Simulation summary

Q: What does r2SCAN+rVV10 give for monoclinic I<sub>4</sub>SnSr<sub>4</sub> (C2/m)?
A: The theoretical VBM–CBM gap is 0.43 eV.

Q: What does r2SCAN meta-GGA give for SrRhAl6 (P4/mmm)?
A: The N_4d(E<sub>F</sub>) of Sr in states/(eV·Sr atom) is 0.34, the N_4d(E<sub>F</sub>) of Rh in states/(eV·Rh atom) is 0.27 and the N_3p(E<sub>F</sub>) of Al in states/(eV·Al atom) is 0.28.

Q: What does r2SCAN meta-GGA give for BaNi4Ga2 (P42/mnm)?
A: The spontaneous magnetization is 0.12 T and the spin polarization at the Fermi level is 8 %.

Task: estimate the r2SCAN with HSE06 band edges result for a Li atom occupying a Cd lattice site in monoclinic Cd<sub>3</sub>O<sub>2</sub>S (Cc) (4a site, fractional coordinates 0.06, 0.4, 0.04, growth limit where the defect forms most readily).
Answer: energy of defect formation with the Fermi level at the gap centre 1.81 eV

Task: estimate the r2SCAN+rVV10 result for orthorhombic AgPaTe<sub>3</sub>Tl (Cmcm).
Answer: V/N 32.0 Å3/atom

Q: What does r2SCAN meta-GGA give for tetragonal Pd<sub>12</sub>Sb<sub>3</sub>Sn (P4/mmm)?
A: The real permittivity ε′ at 633 nm is -7.7 and the ε″(633 nm) is 36.

Q: What does r2SCAN meta-GGA give for monoclinic Ge<sub>2</sub>La<sub>2</sub>Pd (C2/m)?
A: The ω<sub>p</sub> is 1.61 eV, the rms Fermi velocity ⟨v_F²⟩^(1/2) is 2.54 ×10⁵ m/s, the electrical resistivity times electron MFP is 55.3 ×10⁻¹⁶ Ω m², the minimum unscreened plasma frequency is 1.03 eV, the largest principal plasma frequency is 1.89 eV and the figure of merit ρλ along the optimal transport axis is 41.6 ×10⁻¹⁶ Ω m².

Q: What does r2SCAN+rVV10 give for orthorhombic Ba<sub>2</sub>MnSe<sub>5</sub>Th (Cmc2<sub>1</sub>)?
A: The main component V<sub>zz</sub> of the EFG tensor at Mn is 5.52 ×10²¹ V/m², the electric field gradient asymmetry η at the manganese nucleus is 0.34, the magnitude of the Mn quadrupole coupling constant is 44.0 MHz, the highest ν<sub>NQR</sub>(Mn) is 12.9 MHz, the main component V<sub>zz</sub> of the EFG tensor at Th is 17.4 ×10²¹ V/m² and the electric field gradient asymmetry η at the thorium nucleus is 0.75.

Q: What does r2SCAN meta-GGA give for orthorhombic PdYb<sub>3</sub> (Pnma)?
A: The ytterbium 5d occupation number per atom is 1.5, the E<sub>F</sub>-referenced center of mass of the occupied Yb 5d partial DOS is -1.79 eV, the ytterbium 4f occupation number per atom is 13.8, the E<sub>F</sub>-referenced center of mass of the occupied Yb 4f partial DOS is -0.29 eV, the palladium 4d occupation number per atom is 9.3 and the E<sub>F</sub>-referenced center of mass of the occupied Pd 4d partial DOS is -3.47 eV.

Task: estimate the r2SCAN meta-GGA result for rhombohedral La<sub>2</sub>Mg<sub>16</sub>Pd (R3m).
Answer: mean Bader basin volume V<sub>Bader</sub> of La 30.2 Å³, mean Bader basin volume V<sub>Bader</sub> of Mg 14.4 Å³ and mean Bader basin volume V<sub>Bader</sub> of Pd 42.9 Å³

Q: What does DFT (PBEsol) give for monoclinic HgS<sub>4</sub>Te<sub>2</sub>Zn<sub>5</sub> (Cm)?
A: The θ<sub>D</sub> from the mean sound velocity is 254.1 K.

Task: estimate the r2SCAN meta-GGA result for hexagonal H<sub>7</sub>LiMg<sub>2</sub>Ru (P6<sub>3</sub>/mmc).
Answer: E_above_hull 0.0 meV atom⁻¹, atomisation energy per atom 2.93 eV atom⁻¹ and D<sub>calc</sub> 2.71 g/cm³

Task: estimate the r2SCAN with HSE06 band edges result for N on O's site in Sr2TiO(PO4)2 (Cc) (site 4a at 0.38 0.13 0.29, in the growth that favours it most).
Answer: energy of formation for net charge +3 with the electron chemical potential at the VBM -1.89 eV, energy of formation for net charge +2 with the electron chemical potential at the VBM -1.50 eV, energy of formation for net charge 0 with the electron chemical potential at the VBM 2.37 eV and energy of formation for net charge -1 with the electron chemical potential at the VBM 4.25 eV

Q: What does r2SCAN meta-GGA give for kieserite (MgSO<sub>4</sub>·H<sub>2</sub>O)?
A: The B<sub>0</sub> is 58 GPa.
When it is measured, the bulk modulus is 48.1 GPa (high-pressure XRD).

Q: What does r2SCAN meta-GGA give for tetragonal FePtSb<sub>2</sub>Ti<sub>2</sub> (I-42d)?
A: The longitudinal e<sub>max</sub> is 1.78 C m⁻², the longitudinal piezoelectric d constant maximised over direction is 13.5 pC/N, the maximum shear piezoelectric response d<sub>shear</sub> is 31.5 pC/N, the abs(d<sub>h</sub>) is 0.0 pC/N, the largest longitudinal open-circuit electric field per unit uniaxial stress is 41.6 mV m/N and the largest electromechanical coupling k_t² is 4.3 %.

Task: estimate the MACE-MPA-0 (machine-learned potential) result for orthorhombic MoNb<sub>6</sub>Os (Pmmm).
Answer: B<sub>0</sub> 245 GPa

Task: estimate the DD-RSH-CAM result for a Cu atom occupying a Ti lattice site in rhombohedral barium titanate (remark: further charges may be stable).
Answer: ZPL position for electron capture by a center of charge -1 4.35 eV, relaxation energy for electron capture in charge state -1 1.18 eV, avg. phonon energy (e⁻ capture at q = -1) 77 meV, lower bound on the Huang–Rhys factor S for electron capture in charge state -1 15.3, classical electron capture barrier ΔE<sub>b</sub> (initial charge -1) 2.12 eV and free-to-bound emission peak (radiative electron capture, initial q = -1) 3.16 eV

Task: estimate the r2SCAN meta-GGA result for orthorhombic CuSbSc<sub>2</sub> (Amm2).
Answer: Im ε<sub>inter</sub> at ħω = 0.5 eV 31, Im ε<sub>inter</sub> at ħω = 0.75 eV 19, Im ε<sub>inter</sub> at ħω = 1 eV 15, Im ε<sub>inter</sub> at ħω = 1.25 eV 18, Im ε<sub>inter</sub> at ħω = 1.5 eV 16 and Im ε<sub>inter</sub> at ħω = 2 eV 12

Q: What does PET-OMAD-S (machine-learned potential) give for tetragonal Ge<sub>2</sub>NY<sub>4</sub> (I4/mmm)?
A: The B<sub>0</sub> is 85 GPa.

Task: estimate the HSE06 hybrid DFT result for tetragonal AgGaMg<sub>2</sub>S<sub>4</sub> (I-42m).
Answer: theoretical VBM–CBM gap 3.32 eV

Q: What does r2SCAN+rVV10 give for orthorhombic ordered GeSe<sub>0.5</sub>S<sub>0.5</sub> (Pmc2<sub>1</sub>)?
A: The electron effective mass m<sub>e</sub>* along the c direction is 0.15 m₀, the conduction-band effective mass along b is 0.74 m₀ and the electron effective mass along [100] is 1.0 m₀.

Task: estimate the PET-MAD-S 1.6 (machine-learned potential) result for the (11-20) surface of GaAlAsSb (R3m) (4.2 Å film).
Answer: surface formation energy 0.53 J/m²

Task: estimate the r2SCAN meta-GGA result for hexagonal Al<sub>2</sub>CaPd<sub>3</sub> (P6/mmm).
Answer: colour parameter L* 87, color coordinate a* -2, CIE b* 13 and CIELAB chroma C* 13

Task: estimate the HSE06 hybrid DFT result for triclinic vanadium(III) sulfide (V<sub>2</sub>S<sub>3</sub>) (P-1).
Answer: theoretical VBM–CBM gap 0.27 eV

Q: What does r2SCAN+rVV10 with HSE06 band edges give for Sn on In's site in zinc-blende InP (F-43m) (in the growth that favours it most) (remark: further charges may be stable)?
A: The energy of formation for net charge +1 with the electron chemical potential at the VBM is -0.77 eV and the energy of formation for net charge 0 with the electron chemical potential at the VBM is 0.64 eV.

Q: What does r2SCAN+D4 give for trigonal Bi<sub>4</sub>Sb<sub>2</sub>Se<sub>3</sub> (P-3m1)?
A: The theoretical VBM–CBM gap is 0.59 eV.

Task: estimate the r2SCAN meta-GGA result for cubic ordered Hf<sub>0.5</sub>Zr<sub>0.5</sub>Rh (Fm-3m).
Answer: ΔH<sub>f</sub> -0.83 eV atom⁻¹

Task: estimate the mBJ result for tetragonal Cs<sub>2</sub>O<sub>2</sub>Zn (I4/mmm) (remark: doubtful).
Answer: harmonic mean of the directional hole effective masses 2.304 m₀

Q: What does r2SCAN+rVV10 give for amorphous In-Zn-Sn-O (cation ratio In:Zn:Sn = 46:35:19) (remark: a learned potential made the glass; this method failed its lab check; its conductivities tend to be low)?
A: The harmonic Allen-Feldman heat conductivity at 300 K is 0.803 W/m·K and the thermal diffusivity κ/(ρc) at 300 K is 0.314 mm²/s.

Task: estimate the MEAM (force field) result for L10 PtV ((001) biaxial strain, ε<sub>∥</sub> = +2%, ε<sub>⊥</sub> = 0).
Answer: lowest optical-branch frequency at the BZ center (negative for an imaginary mode) 326.8 1/cm

Q: What does HSE06 hybrid DFT give for rhombohedral As<sub>4</sub>Ga<sub>4</sub>HgS (R3m)?
A: The theoretical VBM–CBM gap is 1.08 eV.

Task: estimate the r2SCAN meta-GGA result for cubic LiO<sub>6</sub>Ra<sub>2</sub>Re (Fm-3m).
Answer: theoretical direct band gap 2.40 eV and theoretical E<sub>gap</sub> with SO coupling 2.36 eV